Laboratory data

In the laboratory, Cu2OSeO3 (cubic, P213, 56 atoms per cell, powder, X-ray diffraction) shows a unit cell volume of 710.2 Å³.
According to lab measurements, SiO2 (P42/mnm, 6 atoms per cell, diffraction) has a unit cell volume of 46.71 Å³.